Within r2SCAN+rVV10, Sr5MnS6 (C2/m) is found to have a vibrational entropy (50 K) of 46 J/(mol K), a vibrational entropy (100 K) of 145 J/(mol K), a vibrational entropy (200 K) of 308 J/(mol K), a vibrational entropy (298 K) of 418 J/(mol K), a vibrational entropy (600 K) of 620 J/(mol K) and a vibrational entropy (1000 K) of 772 J/(mol K). In the lab, Ca2CoWO6 (P21/c) shows a volume of 11.67 Å³/atom (diffraction). double perovskite Ca2CoWO6 was studied in r2SCAN+U, where its volume at 300 K equals 11.80 Å³/atom, its density at 300 K equals 5.89 g/cm³, its static bulk modulus equals 156 GPa, its bulk modulus at 0 K equals 151 GPa, its bulk modulus at 300 K equals 148 GPa and its heat capacity at constant pressure at 300 K equals 199 J/(mol K). Within r2SCAN meta-GGA, MgTiRhPt (F-43m) is found to have an energy above hull of 44 meV/atom, a cohesive energy of 5.24 eV/atom, a states at Fermi level of 0.74 per eV per atom, an unenhanced Sommerfeld coefficient of 7.00 mJ/(mol K²), a density of 10.23 g/cm³ and a formation energy with spin-orbit coupling of -0.851 eV/atom. Cs2Rb2ZnBi2 (R-3m) was studied in r2SCAN+rVV10, where its vibrational entropy (50 K) equals 129.5 J/(mol K), its vibrational entropy (100 K) equals 233.1 J/(mol K), its vibrational entropy (200 K) equals 347.9 J/(mol K), its vibrational entropy (298 K) equals 416.5 J/(mol K), its vibrational entropy (600 K) equals 537.6 J/(mol K) and its vibrational entropy (1000 K) equals 626.5 J/(mol K). Within r2SCAN meta-GGA, Sc2Rh2In3 (C2/m) is found to have an energy above hull of 62 meV/atom, a cohesive energy of 4.42 eV/atom, a states at Fermi level of 0.47 per eV per atom, an unenhanced Sommerfeld coefficient of 7.70 mJ/(mol K²) and a density of 7.67 g/cm³. Within r2SCAN meta-GGA, WMo5 (Cmmm) is found to have an energy above hull of 1 meV/atom, a cohesive energy of 6.02 eV/atom, a states at Fermi level of 0.50 per eV per atom, an unenhanced Sommerfeld coefficient of 7.14 mJ/(mol K²), a density of 11.71 g/cm³ and a formation energy with spin-orbit coupling of 0.003 eV/atom. Within r2SCAN meta-GGA, Ag2Zn2TeO6 (C2/m) is found to have an isochoric heat capacity (50 K) of 55 J/(mol K), an isochoric heat capacity (100 K) of 107 J/(mol K), an isochoric heat capacity (200 K) of 179 J/(mol K), an isochoric heat capacity (298 K) of 218 J/(mol K), an isochoric heat capacity (600 K) of 257 J/(mol K) and an isochoric heat capacity (1000 K) of 268 J/(mol K). MgNiSn3 (C2/m) was studied in r2SCAN meta-GGA, where its energy above hull equals 144 meV/atom, its cohesive energy equals 3.25 eV/atom, its states at Fermi level equals 0.37 per eV per atom, its unenhanced Sommerfeld coefficient equals 4.40 mJ/(mol K²), its density equals 6.56 g/cm³ and its formation energy with spin-orbit coupling equals -0.018 eV/atom. Within PBEsol+DMFT, MnRu2Li (R-3m) (at 12 GPa) is found to have an electronic heat capacity coefficient γ of 17.672 mJ/(mol K²). La4CuPdSn8 (Cm) was studied in PBEsol+DMFT, where its electronic heat capacity coefficient γ equals 15.44 mJ/(mol K²). Au2ZnGa2 (P-3m1) was studied in r2SCAN meta-GGA, where its energy above hull equals 61 meV/atom, its cohesive energy equals 2.97 eV/atom, its states at Fermi level equals 0.24 per eV per atom, its unenhanced Sommerfeld coefficient equals 2.85 mJ/(mol K²), its density equals 11.15 g/cm³ and its formation energy with spin-orbit coupling equals -0.184 eV/atom. Within r2SCAN+rVV10, harmonic, LaInS3 (Pnma) (element: In) is found to have a ratio of the lowest phonon gap's upper edge to its lower (1 if there is no gap) by r2SCAN of 1, a zero-point energy by r2SCAN of 33.6 meV per atom, a vibrational entropy at 298 K by r2SCAN of 162.0 J/(mol K), a mean frequency of In's vibrations by r2SCAN of 122 cm⁻¹, a mean force constant of In by r2SCAN of 129 N/m and a root-mean-square displacement of In along one axis at 0 K by r2SCAN of 0.0388 Å. Within r2SCAN meta-GGA, TiRhIrCu (F-43m) is found to have an energy above hull of 76 meV/atom, a cohesive energy of 5.83 eV/atom, a states at Fermi level of 0.83 per eV per atom, an unenhanced Sommerfeld coefficient of 7.80 mJ/(mol K²), a density of 12.33 g/cm³ and a formation energy with spin-orbit coupling of -0.541 eV/atom. HfFePtAl (F-43m) was studied in r2SCAN meta-GGA, where its energy above hull equals 114 meV/atom, its cohesive energy equals 5.80 eV/atom, its states at Fermi level equals 0.34 per eV per atom, its unenhanced Sommerfeld coefficient equals 3.20 mJ/(mol K²), its density equals 12.41 g/cm³ and its formation energy with spin-orbit coupling equals -0.727 eV/atom. La2NiGa10 (I4/mmm) was studied in PBEsol+DMFT (remark: doubtful: the k-mesh, or the interpolation on it, may be too coarse), where its electronic heat capacity coefficient γ equals 12.00 mJ/(mol K²). La8Ni2Rh (C2/m) was studied in r2SCAN meta-GGA, where its energy above hull equals 39 meV/atom, its cohesive energy equals 4.46 eV/atom, its states at Fermi level equals 0.90 per eV per atom, its unenhanced Sommerfeld coefficient equals 23.3 mJ/(mol K²) and its density equals 6.37 g/cm³. Within r2SCAN meta-GGA, Pd3Sn2Ge (P2_1/m) is found to have an energy above hull of 63 meV/atom, a cohesive energy of 4.20 eV/atom, a states at Fermi level of 0.32 per eV per atom, an unenhanced Sommerfeld coefficient of 4.44 mJ/(mol K²), a density of 9.46 g/cm³ and a formation energy with spin-orbit coupling of -0.407 eV/atom. Within r2SCAN+rVV10, quasi-harmonic to first order, at constant pressure, with the electrons' part, if any, BaLa2O4 (Fd-3m) is found to have a heat capacity at constant pressure at 300 K by r2SCAN of 155.4 J/(mol K). K9O2Br3F (P-3m1) was studied in r2SCAN+rVV10, where its energy above hull equals 64 meV/atom, its cohesive energy equals 2.90 eV/atom, its states at Fermi level equals 0.11 per eV per atom, its unenhanced Sommerfeld coefficient equals 4.1 mJ/(mol K²) and its density equals 2.49 g/cm³. Within r2SCAN meta-GGA, TiSiN2O (Cc) is found to have a lowest optical phonon at the zone centre (negative if imaginary) of 150.5 cm⁻¹, a mean linear thermal expansion coefficient at 300 K of -1.611 10⁻⁶/K, a mean Grüneisen parameter at 300 K of -0.285, a heat capacity at constant pressure at 300 K of 78.20 J/(mol K) and an entropy at 298.15 K of 68.10 J/(mol K). Within r2SCAN meta-GGA, HfVSi (P4/nmm) is found to have a vibrational entropy (50 K) of 4.8 J/(mol K), a vibrational entropy (100 K) of 20.1 J/(mol K), a vibrational entropy (200 K) of 51.6 J/(mol K), a vibrational entropy (298 K) of 76.2 J/(mol K), a vibrational entropy (600 K) of 125.1 J/(mol K) and a vibrational entropy (1000 K) of 162.3 J/(mol K). Within r2SCAN meta-GGA, La2Ni2Cu3 (C2/m) is found to have an energy above hull of 28 meV/atom, a cohesive energy of 4.32 eV/atom, a states at Fermi level of 0.56 per eV per atom, an unenhanced Sommerfeld coefficient of 9.31 mJ/(mol K²) and a density of 7.30 g/cm³. Within DFT (PBEsol), Ti2In (P6_3/mmc) is found to have a lowest optical phonon at the zone centre (negative if imaginary) of 48.81 cm⁻¹, a mean linear thermal expansion coefficient at 300 K of 10.61 10⁻⁶/K, a thermal expansion coefficient across the c axis at 300 K of 9.534 10⁻⁶/K, a thermal expansion coefficient along the c axis at 300 K of 12.76 10⁻⁶/K, a mean Grüneisen parameter at 300 K of 1.634 and a heat capacity at constant pressure at 300 K of 74.01 J/(mol K). RuIr2Sn7 (Fmm2) was studied in r2SCAN meta-GGA, where its energy above hull equals 0.0 meV/atom, its cohesive energy equals 4.58 eV/atom, its states at Fermi level equals 0.29 per eV per atom, its unenhanced Sommerfeld coefficient equals 6.9 mJ/(mol K²), its density equals 10.49 g/cm³ and its formation energy with spin-orbit coupling equals -0.231 eV/atom. Within r2SCAN+DMFT at 600 K with a fixed double counting, Co5Ga4Ge (P4/mmm) is found to have a magnetic ions' share of the states at the poorer edge of the gap by DMFT, taken as 0 if there is no gap or a wide band sets it of 0.00 % and an electronic heat capacity coefficient by DMFT of 32.2 mJ/(mol K²). Within r2SCAN, harmonic, at constant volume, Sc3SnB (Pm-3m) is found to have a harmonic heat capacity at 298 K by r2SCAN of 108.0 J/(mol K). Within r2SCAN meta-GGA, DyZnPO (R-3m) is found to have a vibrational entropy (50 K) of 9.6 J/(mol K), a vibrational entropy (100 K) of 33.2 J/(mol K), a vibrational entropy (200 K) of 76.4 J/(mol K), a vibrational entropy (298 K) of 109.2 J/(mol K), a vibrational entropy (600 K) of 174.0 J/(mol K) and a vibrational entropy (1000 K) of 223.6 J/(mol K). the CoPd2Al3 (110) surface (P4/mmm) (6.2 Å film) was studied in PBEsol+DMFT, where its electronic heat capacity coefficient γ equals 11.514 mJ/(mol K²). Ba2SrB2S6 (C2/m) was studied in r2SCAN+rVV10, where its isochoric heat capacity (50 K) equals 86 J/(mol K), its isochoric heat capacity (100 K) equals 151 J/(mol K), its isochoric heat capacity (200 K) equals 206 J/(mol K), its isochoric heat capacity (298 K) equals 231 J/(mol K), its isochoric heat capacity (600 K) equals 260 J/(mol K) and its isochoric heat capacity (1000 K) equals 268 J/(mol K). Ba2Pd8As (Amm2) was studied in r2SCAN meta-GGA, where its energy above hull equals 0.0 meV/atom, its cohesive energy equals 4.17 eV/atom, its states at Fermi level equals 0.46 per eV per atom, its unenhanced Sommerfeld coefficient equals 11.9 mJ/(mol K²) and its density equals 9.10 g/cm³. Within PBEsol+DMFT, V12PbAs3 (Fm-3) (on the lattice of V12GeAs3) is found to have an electronic heat capacity coefficient γ of 30.85 mJ/(mol K²). Ru2CoSi (F-43m) was studied in PBEsol+DMFT, where its electronic heat capacity coefficient γ equals 93.80 mJ/(mol K²).